First-principles data

CdZn2S2Te (space group P3m1, no. 156)
functional: PBEsol
lowest zone-centre optic mode frequency (negative when imaginary): 40.68 cm⁻¹
orientation-averaged linear thermal expansion coefficient αL(300 K): 6.504 ppm/K
linear thermal expansion coefficient perpendicular to the c axis at room temperature: 7.506 ppm/K
linear expansion coefficient α∥c at room temperature: 4.500 ppm/K
heat-capacity-weighted average of the mode Grüneisen parameters at room temperature: 0.730
heat capacity at room temperature under constant pressure: 140.70 J/(mol K)

Li2RhGa (space group F-43m, no. 216)
functional: PET-OMAD-S (machine-learned potential)
lowest zone-centre optic mode frequency (negative when imaginary): 183.3 cm⁻¹
orientation-averaged linear thermal expansion coefficient αL(300 K): 14.49 ppm/K
heat-capacity-weighted average of the mode Grüneisen parameters at room temperature: 1.400
heat capacity at room temperature under constant pressure: 87.88 J/(mol K)
S_298.15: 103.68 J/(mol K)

L10 NbIr
functional: PBEsol
lowest zone-centre optic mode frequency (negative when imaginary): 151.4 cm⁻¹
orientation-averaged linear thermal expansion coefficient αL(300 K): 7.046 ppm/K
linear thermal expansion coefficient perpendicular to the c axis at room temperature: 7.399 ppm/K
linear expansion coefficient α∥c at room temperature: 6.340 ppm/K
heat-capacity-weighted average of the mode Grüneisen parameters at room temperature: 2.285
heat capacity at room temperature under constant pressure: 49.54 J/(mol K)

Laves phase KBi2
functional: PBEsol
lowest zone-centre optic mode frequency (negative when imaginary): 38.51 cm⁻¹
orientation-averaged linear thermal expansion coefficient αL(300 K): 22.25 ppm/K
heat-capacity-weighted average of the mode Grüneisen parameters at room temperature: 1.958
heat capacity at room temperature under constant pressure: 78.03 J/(mol K)
S_298.15: 168.51 J/(mol K)

MoTaW2 (space group P4/mmm, no. 123)
functional: PET-OMAD-S (machine-learned potential)
lowest zone-centre optic mode frequency (negative when imaginary): 141.9 cm⁻¹
orientation-averaged linear thermal expansion coefficient αL(300 K): 5.203 ppm/K
linear thermal expansion coefficient perpendicular to the c axis at room temperature: 4.799 ppm/K
linear expansion coefficient α∥c at room temperature: 6.011 ppm/K
heat-capacity-weighted average of the mode Grüneisen parameters at room temperature: 1.641
heat capacity at room temperature under constant pressure: 95.36 J/(mol K)

ordered Hf0.75Zr0.25N (space group P4/mmm, no. 123)
functional: PBEsol
lowest zone-centre optic mode frequency (negative when imaginary): 107.8 cm⁻¹
orientation-averaged linear thermal expansion coefficient αL(300 K): 6.099 ppm/K
linear thermal expansion coefficient perpendicular to the c axis at room temperature: 6.326 ppm/K
linear expansion coefficient α∥c at room temperature: 5.646 ppm/K
heat-capacity-weighted average of the mode Grüneisen parameters at room temperature: 1.817
heat capacity at room temperature under constant pressure: 40.06 J/(mol K)

SrGe2 (space group P-3m1, no. 164)
functional: PET-OMAD-S (machine-learned potential)
lowest zone-centre optic mode frequency (negative when imaginary): 120.7 cm⁻¹
orientation-averaged linear thermal expansion coefficient αL(300 K): 12.48 ppm/K
linear thermal expansion coefficient perpendicular to the c axis at room temperature: 39.59 ppm/K
linear expansion coefficient α∥c at room temperature: -41.75 ppm/K
heat-capacity-weighted average of the mode Grüneisen parameters at room temperature: 1.089
heat capacity at room temperature under constant pressure: 72.78 J/(mol K)

Hf2TaC3 (space group P-3m1)
functional: PBEsol
lowest zone-centre optic mode frequency (negative when imaginary): 107.2 cm⁻¹
orientation-averaged linear thermal expansion coefficient αL(300 K): 5.235 ppm/K
linear thermal expansion coefficient perpendicular to the c axis at room temperature: 5.350 ppm/K
linear expansion coefficient α∥c at room temperature: 5.004 ppm/K
heat-capacity-weighted average of the mode Grüneisen parameters at room temperature: 1.694
heat capacity at room temperature under constant pressure: 113.16 J/(mol K)

ordered In0.5Al0.5N (space group R-3m, no. 166)
functional: PET-OMAD-S (machine-learned potential)
lowest zone-centre optic mode frequency (negative when imaginary): 189.9 cm⁻¹
orientation-averaged linear thermal expansion coefficient αL(300 K): 12.22 ppm/K
linear thermal expansion coefficient perpendicular to the c axis at room temperature: 11.07 ppm/K
linear expansion coefficient α∥c at room temperature: 14.51 ppm/K
heat-capacity-weighted average of the mode Grüneisen parameters at room temperature: 2.344
heat capacity at room temperature under constant pressure: 39.64 J/(mol K)

D022 TaNi3 (space group I4/mmm)
functional: PBEsol
lowest zone-centre optic mode frequency (negative when imaginary): 163.9 cm⁻¹
orientation-averaged linear thermal expansion coefficient αL(300 K): 8.575 ppm/K
linear thermal expansion coefficient perpendicular to the c axis at room temperature: 7.185 ppm/K
linear expansion coefficient α∥c at room temperature: 11.36 ppm/K
heat-capacity-weighted average of the mode Grüneisen parameters at room temperature: 1.923
heat capacity at room temperature under constant pressure: 95.36 J/(mol K)

ordered Si0.5Ge0.5 (space group P-6m2, no. 187)
functional: PET-OMAD-S (machine-learned potential)
lowest zone-centre optic mode frequency (negative when imaginary): 67.64 cm⁻¹
orientation-averaged linear thermal expansion coefficient αL(300 K): 3.044 ppm/K
linear thermal expansion coefficient perpendicular to the c axis at room temperature: 3.700 ppm/K
linear expansion coefficient α∥c at room temperature: 1.730 ppm/K
heat-capacity-weighted average of the mode Grüneisen parameters at room temperature: 0.407
heat capacity at room temperature under constant pressure: 21.68 J/(mol K)

Ga2NP (space group P-4m2, no. 115)
functional: PET-OMAD-S (machine-learned potential)
lowest zone-centre optic mode frequency (negative when imaginary): 132.4 cm⁻¹
orientation-averaged linear thermal expansion coefficient αL(300 K): 8.152 ppm/K
linear thermal expansion coefficient perpendicular to the c axis at room temperature: -5.827 ppm/K
linear expansion coefficient α∥c at room temperature: 36.11 ppm/K
heat-capacity-weighted average of the mode Grüneisen parameters at room temperature: 1.266
heat capacity at room temperature under constant pressure: 82.56 J/(mol K)

AlBN2 (space group P-4m2)
functional: PBEsol
lowest zone-centre optic mode frequency (negative when imaginary): 423.5 cm⁻¹
orientation-averaged linear thermal expansion coefficient αL(300 K): 3.321 ppm/K
linear thermal expansion coefficient perpendicular to the c axis at room temperature: 3.914 ppm/K
linear expansion coefficient α∥c at room temperature: 2.135 ppm/K
heat-capacity-weighted average of the mode Grüneisen parameters at room temperature: 1.002
heat capacity at room temperature under constant pressure: 51.84 J/(mol K)

ordered Cd0.5Zn0.5Se (space group R3m, no. 160)
functional: PBEsol
lowest zone-centre optic mode frequency (negative when imaginary): 39.98 cm⁻¹
orientation-averaged linear thermal expansion coefficient αL(300 K): 6.307 ppm/K
heat-capacity-weighted average of the mode Grüneisen parameters at room temperature: 0.681
heat capacity at room temperature under constant pressure: 47.98 J/(mol K)
S_298.15: 79.42 J/(mol K)

scheelite-type BaWO4
functional: PET-OMAD-S (machine-learned potential)
lowest zone-centre optic mode frequency (negative when imaginary): 57.91 cm⁻¹
orientation-averaged linear thermal expansion coefficient αL(300 K): 12.24 ppm/K
heat-capacity-weighted average of the mode Grüneisen parameters at room temperature: 1.115
heat capacity at room temperature under constant pressure: 118.68 J/(mol K)
S_298.15: 158.10 J/(mol K)
experiment: linear thermal expansion coefficient 4.43 10⁻⁶/K (scheelite, in the basal plane, 303 K, X-ray powder diffraction), heat capacity 133.8 J/(mol K) (298 K), standard entropy 154.1 J/(mol K) (298 K)

wurtzite InN (space group P63mc)
functional: PBEsol
lowest zone-centre optic mode frequency (negative when imaginary): 83.71 cm⁻¹
orientation-averaged linear thermal expansion coefficient αL(300 K): 3.817 ppm/K
linear thermal expansion coefficient perpendicular to the c axis at room temperature: 3.908 ppm/K
linear expansion coefficient α∥c at room temperature: 3.634 ppm/K
heat-capacity-weighted average of the mode Grüneisen parameters at room temperature: 0.735
heat capacity at room temperature under constant pressure: 39.32 J/(mol K)
experiment: linear thermal expansion coefficient 3.8 10⁻⁶/K (wurtzite, 298 K), linear thermal expansion coefficient 3.83 10⁻⁶/K (in the basal plane, 300 K), linear thermal expansion coefficient 2.9 10⁻⁶/K (wurtzite, along c, 300 K), heat capacity 41.2 J/(mol K) (298 K)

Li3Sb (space group Fm-3m, no. 225)
functional: LDA
lowest zone-centre optic mode frequency (negative when imaginary): 182.9 cm⁻¹
orientation-averaged linear thermal expansion coefficient αL(300 K): 30.69 ppm/K
heat-capacity-weighted average of the mode Grüneisen parameters at room temperature: 1.546
heat capacity at room temperature under constant pressure: 90.80 J/(mol K)
S_298.15: 105.68 J/(mol K)

fluorite-type PbF2
functional: PBEsol
lowest zone-centre optic mode frequency (negative when imaginary): 109.3 cm⁻¹
orientation-averaged linear thermal expansion coefficient αL(300 K): 27.17 ppm/K
heat capacity at room temperature under constant pressure: 75.60 J/(mol K)
S_298.15: 111.75 J/(mol K)
experiment: linear thermal expansion coefficient 29 10⁻⁶/K (β, 300 K), heat capacity 17.75 cal/(mol K) (β, 298 K), standard entropy 114.43 J/(mol K) (beta)

2H-CuGaO2 (space group P63/mmc)
functional: PET-OMAD-S (machine-learned potential)
lowest zone-centre optic mode frequency (negative when imaginary): 46.53 cm⁻¹
orientation-averaged linear thermal expansion coefficient αL(300 K): 7.174 ppm/K
linear thermal expansion coefficient perpendicular to the c axis at room temperature: 11.20 ppm/K
linear expansion coefficient α∥c at room temperature: -0.886 ppm/K
heat-capacity-weighted average of the mode Grüneisen parameters at room temperature: 1.112
heat capacity at room temperature under constant pressure: 78.64 J/(mol K)

antifluorite Li2S, at 5 GPa
functional: PET-OMAD-S (machine-learned potential)
lowest zone-centre optic mode frequency (negative when imaginary): 401.7 cm⁻¹
orientation-averaged linear thermal expansion coefficient αL(300 K): 14.81 ppm/K
heat-capacity-weighted average of the mode Grüneisen parameters at room temperature: 1.113
heat capacity at room temperature under constant pressure: 60.15 J/(mol K)
S_298.15: 51.96 J/(mol K)
experiment: Li2S (Fm-3m) at ambient pressure: standard entropy 61 J/(mol K) (298 K)

WV2Ru (space group Fm-3m, no. 225)
functional: PBEsol
lowest zone-centre optic mode frequency (negative when imaginary): 206.2 cm⁻¹
orientation-averaged linear thermal expansion coefficient αL(300 K): 6.030 ppm/K
heat-capacity-weighted average of the mode Grüneisen parameters at room temperature: 1.747
heat capacity at room temperature under constant pressure: 93.92 J/(mol K)
S_298.15: 110.24 J/(mol K)

NbAs (space group I41md, no. 109), at 5 GPa
functional: PET-OMAD-S (machine-learned potential)
lowest zone-centre optic mode frequency (negative when imaginary): 145.2 cm⁻¹
orientation-averaged linear thermal expansion coefficient αL(300 K): 7.257 ppm/K
heat-capacity-weighted average of the mode Grüneisen parameters at room temperature: 1.680
heat capacity at room temperature under constant pressure: 46.16 J/(mol K)
S_298.15: 55.00 J/(mol K)
experiment: NbAs (Weyl semimetal phase, I41md) at ambient pressure: heat capacity 46.08 J/(mol K) (single crystal, 300 K, thermal relaxation calorimetry)

hcp Y
functional: PBEsol
lowest zone-centre optic mode frequency (negative when imaginary): 87.93 cm⁻¹
orientation-averaged linear thermal expansion coefficient αL(300 K): 7.103 ppm/K
heat-capacity-weighted average of the mode Grüneisen parameters at room temperature: 0.663
heat capacity at room temperature under constant pressure: 25.73 J/(mol K)
S_298.15: 44.38 J/(mol K)
experiment: linear thermal expansion coefficient 10.6 10⁻⁶/K (polycrystal, 295 K, CRC Handbook value), Grüneisen parameter 1, heat capacity 26.5 J/(mol K) (293 K), standard entropy 10.62 cal/(mol K) (SOL-A, 298 K)

smithsonite (ZnCO3) (space group R-3c)
functional: PET-OMAD-S (machine-learned potential)
lowest zone-centre optic mode frequency (negative when imaginary): 141.7 cm⁻¹
orientation-averaged linear thermal expansion coefficient αL(300 K): 9.932 ppm/K
heat-capacity-weighted average of the mode Grüneisen parameters at room temperature: 1.300
heat capacity at room temperature under constant pressure: 80.00 J/(mol K)
S_298.15: 81.55 J/(mol K)
experiment: linear thermal expansion coefficient 23.51 10⁻⁶/K (calcite type, along c, 298 K), heat capacity 79.71 J/(mol K) (smithsonite, 298 K), standard entropy 82.4 J/(mol K) (smithsonite, 298 K)

half-Heusler HfPtGe
functional: PET-OMAD-S (machine-learned potential)
lowest zone-centre optic mode frequency (negative when imaginary): 169.4 cm⁻¹
orientation-averaged linear thermal expansion coefficient αL(300 K): 6.857 ppm/K
heat-capacity-weighted average of the mode Grüneisen parameters at room temperature: 1.542
heat capacity at room temperature under constant pressure: 72.24 J/(mol K)
S_298.15: 108.15 J/(mol K)

CuPt-ordered In0.5Ga0.5As
functional: PET-OMAD-S (machine-learned potential)
lowest zone-centre optic mode frequency (negative when imaginary): 43.60 cm⁻¹
orientation-averaged linear thermal expansion coefficient αL(300 K): 5.272 ppm/K
linear thermal expansion coefficient perpendicular to the c axis at room temperature: 2.869 ppm/K
linear expansion coefficient α∥c at room temperature: 10.08 ppm/K
heat-capacity-weighted average of the mode Grüneisen parameters at room temperature: 0.588
heat capacity at room temperature under constant pressure: 47.38 J/(mol K)

antiperovskite Sc3InC (space group Pm-3m)
functional: PBEsol
lowest zone-centre optic mode frequency (negative when imaginary): 140.6 cm⁻¹
orientation-averaged linear thermal expansion coefficient αL(300 K): 7.961 ppm/K
heat-capacity-weighted average of the mode Grüneisen parameters at room temperature: 1.271
heat capacity at room temperature under constant pressure: 110.25 J/(mol K)
S_298.15: 131.00 J/(mol K)

Al3PSb2 (space group P3m1, no. 156)
functional: PBEsol
lowest zone-centre optic mode frequency (negative when imaginary): 44.26 cm⁻¹
orientation-averaged linear thermal expansion coefficient αL(300 K): 3.449 ppm/K
linear thermal expansion coefficient perpendicular to the c axis at room temperature: 3.879 ppm/K
linear expansion coefficient α∥c at room temperature: 2.588 ppm/K
heat-capacity-weighted average of the mode Grüneisen parameters at room temperature: 0.444
heat capacity at room temperature under constant pressure: 133.68 J/(mol K)

Lu3PbC (space group Pm-3m)
functional: PET-OMAD-S (machine-learned potential)
lowest zone-centre optic mode frequency (negative when imaginary): 84.90 cm⁻¹
orientation-averaged linear thermal expansion coefficient αL(300 K): 9.176 ppm/K
heat-capacity-weighted average of the mode Grüneisen parameters at room temperature: 1.343
heat capacity at room temperature under constant pressure: 116.35 J/(mol K)
S_298.15: 199.05 J/(mol K)

LiBiSe2 (space group R-3m, no. 166)
functional: PET-OMAD-S (machine-learned potential)
lowest zone-centre optic mode frequency (negative when imaginary): 72.04 cm⁻¹
orientation-averaged linear thermal expansion coefficient αL(300 K): 24.63 ppm/K
linear thermal expansion coefficient perpendicular to the c axis at room temperature: 20.37 ppm/K
linear expansion coefficient α∥c at room temperature: 33.16 ppm/K
heat-capacity-weighted average of the mode Grüneisen parameters at room temperature: 1.635
heat capacity at room temperature under constant pressure: 99.84 J/(mol K)

L12 ScGa3 (space group Pm-3m)
functional: PBEsol
lowest zone-centre optic mode frequency (negative when imaginary): 134.4 cm⁻¹
orientation-averaged linear thermal expansion coefficient αL(300 K): 17.88 ppm/K
heat-capacity-weighted average of the mode Grüneisen parameters at room temperature: 1.862
heat capacity at room temperature under constant pressure: 98.80 J/(mol K)
S_298.15: 140.40 J/(mol K)

AlB2-type NbB2 (space group P6/mmm), at 2 GPa
functional: PBEsol
lowest zone-centre optic mode frequency (negative when imaginary): 441.1 cm⁻¹
orientation-averaged linear thermal expansion coefficient αL(300 K): 5.415 ppm/K
linear thermal expansion coefficient perpendicular to the c axis at room temperature: 2.885 ppm/K
linear expansion coefficient α∥c at room temperature: 10.47 ppm/K
heat-capacity-weighted average of the mode Grüneisen parameters at room temperature: 1.686
heat capacity at room temperature under constant pressure: 49.17 J/(mol K)
experiment: NbB2 (P6/mmm) at ambient pressure: linear thermal expansion coefficient 8 10⁻⁶/K, linear thermal expansion coefficient 5.51 10⁻⁶/K (polycrystal, in the basal plane, 298 to 1023 K, high-temperature X-ray diffraction), linear thermal expansion coefficient 8.5 10⁻⁶/K (powder, along c, 300 K, high-temperature X-ray diffraction); NbB2 (hexagonal, P6/mmm) at ambient pressure: heat capacity 48 J/(mol K)